Within r2SCAN+rVV10, cubic Pd (110) grown on orthorhombic Ag2GeO3 (001) is found to have a shortest interatomic distance across the interface of 2.19 angstrom and an interface dipole potential of -1.33 eV.

In the lab, Si3N4 (P63/m) shows a volume of 10.39 Å³/atom (200 K, diffraction). spinel silicon nitride was studied in r2SCAN meta-GGA, where its cell volume per atom equals 8.2 Å³/atom.